DFT results

r²SCAN+rVV10 run on tetragonal Ac4SiS3 (space group I4/mmm) finished: E_f = -2.0 eV/atom
r²SCAN run on tetragonal Y2IrCuC (space group P4/mmm) finished: lightness (L*) = 72, CIELAB a* = 0.00, CIE 1976 b* coordinate = -3, CIELAB chroma C* = 3
HSE06 run on ZnV2O4 (space group I41/amd), Pb substituting for Zn, 1 in 4 (remark: not the ground state) finished: N(E) within ~0.4 eV of EF = 0.001 states/eV per atom, total spin moment per cell = 16 μ_B, highest spin moment of any atom = 1.667 μ_B
PET-MAD, harmonic, on a structure that the potential relaxed and DFT didn't run on monoclinic Sc2SbTe5 (space group C2/m) finished: MLIP-predicted lowest ω_opt(Γ) (< 0 if imaginary) = 28 cm-1, maximum phonon frequency at Γ from a machine-learned interatomic potential (no NAC) = 234 cm-1, phonon ω_min over cell-doubling q (ML potential, < 0 if imaginary) = 14 cm-1, frequency of the most unstable phonon mode with a machine-learned interatomic potential (negative, or 0 if all modes are stable) = 0 cm-1, maximum phonon frequency (machine-learning potential) = 237 cm-1, average vibrational frequency calculated with a machine-learned force field = 112 cm-1
SCAN run on orthorhombic ordered Sn0.5Ge0.25Si0.25 (space group Pmm2), at 1 GPa finished: N(E) within ~0.2 eV of EF = 0.042 states/eV per atom
r²SCAN run on cubic Ta3CoAl2C (space group Fd-3m) finished: average Ta Bader charge = 0.98 e, average Co Bader charge = -2.90 e, average Al Bader charge = 1.03 e, average C Bader charge = -2.11 e
r²SCAN run on orthorhombic Mg4Rh (space group Pbam) finished: width of the hyperbolic region = 0.00 eV, average imaginary part of the interband relative permittivity (800–2500 nm) = 27
r²SCAN run on orthorhombic B (boron) (space group Pnnm) finished: first-order pressure coefficient of the electronic gap = -3.7 meV/GPa, theoretical band gap volume deformation potential = 0.83 eV, theoretical volume deformation potential of the minimum direct band gap = 1.19 eV, K = 225 GPa; vs measured: bulk modulus 227 GPa (gamma-B, orthorhombic, single crystal, single-crystal XRD under pressure)
r²SCAN run on tetragonal TbNi2Sb2 (space group P4/nmm) finished: E_f = -0.6 eV/atom
r²SCAN run on Sc4Ni2InSi4 (space group C2/m) finished: average imaginary part of the interband relative permittivity (800–2500 nm) = 30
r²SCAN run on orthorhombic Sr2CuNiN2 (space group Pmmm) finished: B0 = 97 GPa
MS-B86bl run on CoPdNi2Si4 (space group Pm), +1.5% biaxial strain in the (001) plane finished: mean atomic volume = 13 A^3/atom
r²SCAN run on MgTe2O5 (space group Pbcn), at 300 K finished: intragrain lattice thermal conductivity along a for a grain size of 100 nm = 2.2 W/(m K), intragranular κ_lat along the b axis (grain size 100 nm) = 1.8 W/(m K), phonon thermal conductivity in the c direction inside one 100 nm grain = 1.9 W/(m K)
r²SCAN+rVV10 shifted to the HSE06 gap run on cyclotriborazane (B3N3H12) finished: direct absorption onset at α = 1 μm⁻¹ = 7.44 eV, theoretical energy difference ΔE (absorption onset minus band gap) = 0.14 eV, direct absorption onset at α = 10 μm⁻¹ = 7.92 eV, α_dir(589 nm) = 0.00 per μm, maximum theoretical PV efficiency for a 0.5-micrometer-thick absorber (direct absorption only) = 0.0 %
PBEsol run on rhombohedral MgCdSi2S6 (space group R3) finished: mean atomic volume = 18 A^3/atom
r²SCAN run on hexagonal Sc2Fe3Al (space group P63/mmc) finished: E_f = -0.3 eV/atom
r²SCANh run on hexagonal Cs2Ge4O9 (cesium tetragermanate) (space group P63/m) finished: static relative permittivity = 8
PBEsol + SOC run on tetragonal NbW6Mo (space group P4/mmm) finished: λe-ph = 0.23, relative contribution of the three lowest phonon branches to λ = 14 %, Tc = 0.00 K, Tc (anisotropic) = 0.00 K, electronic heat capacity coefficient renormalised by electron-phonon coupling = 9.3 mJ/(K² mol of formula units), electronic density of states N(EF) for both spin directions = 0.40 per eV per atom
r²SCAN run on rhombohedral NiZr3S6 (space group R-3) finished: Ni–S nearest-neighbor distance = 2.45 Å, Zr–S nearest-neighbor distance = 2.55 Å
r²SCAN run on orthorhombic LiCaVO4 (space group Cmcm) finished: hull distance = 19 meV atom⁻¹, cohesive energy (E_coh) = 5.69 eV/atom, ρ_calc = 3.02 g/cm3
r²SCAN run on trigonal Zn4Ta2O9 (space group P-3c1) finished: net spin moment = 0.0 μ_B/atom
PET-OMAD-S+D3(BJ) (machine-learned potential) run on orthorhombic ordered In0.8Ga0.2As (space group Imm2) finished: B0 = 60 GPa
r²SCAN+rVV10 run on zircon-type NbBO4, (100) facet finished: surface ionisation potential from a semi-local functional = 8.01 eV, depth of the conduction band minimum below the vacuum level in semilocal DFT = 4.86 eV
r²SCAN run on DyHg2 (space group P6/mmm) finished: minimum Hg–Hg interatomic distance = 2.81 Å, Dy–Hg nearest-neighbor distance = 3.30 Å